We ran HSE06@PBE on antifluorite Na2S (space group Fm-3m) and found that its calculated minimum direct band gap is 3.477 eV. We ran TPSS on a two-dimensional crystal of lead(II) iodide (PbI2) (strained +2% along both in-plane axes) and found that its calculated minimum direct band gap is 2.965 eV. When cesium auride (CsAu) (space group No. 221) (under biaxial strain of -0.5% in the (001) plane) is calculated with PBEsol+D3(BJ), the calculated minimum direct band gap is 0.934 eV. Experimentally, CdCl2 (R-3m) at ambient pressure has a band gap of 6.4 eV (single crystal, near-normal-incidence reflectance). When cadmium(II) chloride (CdCl2) (space group No. 166) (under 6 GPa) is calculated with HSE06@PBE, the calculated minimum direct band gap is 5.045 eV. In experiments on unstrained ZnS (zincblende, F-43m), the band gap is 3.8 eV (direct). When zinc-blende ZnS (under biaxial strain of -3.6% in the (001) plane) is calculated with DFT-r2SCAN, the calculated minimum direct band gap is 2.743 eV. When CaSnN2 (space group R-3m) is calculated with GLLB-SC, the calculated minimum direct band gap is 2.082 eV. When rutile-type magnesium hydride (under 7.5 GPa) is calculated with DFT-PBEsol, the calculated minimum direct band gap is 4.712 eV. We ran HSE06@PBE on the (11-20) surface of HfSiC2 (space group R3m) (8.2 Å film) and found that its calculated minimum direct band gap is 1.597 eV. In the lab, AlAs (zincblende, F-43m) at ambient pressure shows a smallest direct gap of 3.03 eV (300 K, excitonic gap, photoluminescence). When cubic aluminum arsenide (under 2 GPa) is calculated with rVV10, the calculated minimum direct band gap is 1.764 eV. Experiment gives SrSe (NaCl structure, Fm-3m) at ambient pressure a smallest direct gap of 4.47 eV (2 K, at X). When rock-salt strontium selenide (under 6 GPa) is calculated with GW (G0W0 from PBE), the calculated minimum direct band gap is 3.783 eV. In experiments on KCl (NaCl type, Fm-3m) at ambient pressure, the band gap is 8.5 eV. We ran PBE0@PBE on rock-salt potassium chloride (space group No. 225) (under 8 GPa) and found that its calculated minimum direct band gap is 8.336 eV. We ran rVV10 on GaLiSi (space group No. 216) (lattice parameters set to LiAlSi values) and found that its calculated minimum direct band gap is 0.722 eV. When OsAl2 (space group I4/mmm) (+1% biaxial strain in the (110) plane) is calculated with HSE06@PBE, the calculated minimum direct band gap is 1.990 eV. When T2-Al2MgC2 (space group No. 164) is calculated with LDA (VWN), the calculated minimum direct band gap is 2.946 eV. In the lab, TlInS2 (monoclinic layered, C2/c) shows a smallest direct gap of 2.28 eV (300 K, optical measurements). When thallium indium disulfide (TlInS2) (space group No. 140) is calculated with HSE06@PBE, the calculated minimum direct band gap is 1.258 eV. Measurements on BeO (P63mc) find a band gap of 10.6 eV. When BeO (space group P42/mnm) is calculated with WC, the calculated minimum direct band gap is 7.108 eV. Experimentally, unstrained SrS (NaCl structure, Fm-3m) has a smallest direct gap of 4.83 eV (2 K, at X). When rock-salt strontium sulphide (space group No. 225) (under uniaxial strain of +2.4% in the [111] direction) is calculated with GW (G0W0 from PBE), the calculated minimum direct band gap is 4.374 eV. When Ca3AsSb (space group No. 221) (under uniaxial strain of +1.2% in the [110] direction) is calculated with GW (G0W0 from PBE), the calculated minimum direct band gap is 0.915 eV. We ran HSE06@PBE on a sheet of SnSSe (space group C2/m) (3 layers) and found that its calculated minimum direct band gap is 1.688 eV. Experimentally, unstrained PbSe (rocksalt, Fm-3m) has a smallest direct gap of 0.29 eV (300 K). When rock-salt lead(II) selenide (space group No. 225) (under biaxial strain of -1.6% in the (001) plane) is calculated with HSEsol, the calculated minimum direct band gap is 0.497 eV. When LaRbS2 (space group No. 166) is calculated with HSE06@PBE, the calculated minimum direct band gap is 3.820 eV. In experiments on unstrained SrTe (Fm-3m), the smallest direct gap is 3.6 eV (optical spectroscopy). When rock-salt SrTe (space group Fm-3m) (-3% uniaxial strain along [001], other dimensions held) is calculated with DFT (LDA), the calculated minimum direct band gap is 2.205 eV. In experiments on unstrained ZnO (P63mc), the band gap is 3.4 eV (298 K). When wurtzite zinc(II) oxide (space group No. 186) (under biaxial strain of -1.5% in the (0001) plane) is calculated with HSE06@PBE, the calculated minimum direct band gap is 2.569 eV. When ordered WS1.5Te0.5 (space group No. 156) is calculated with HSE06@PBE, the calculated minimum direct band gap is 1.394 eV.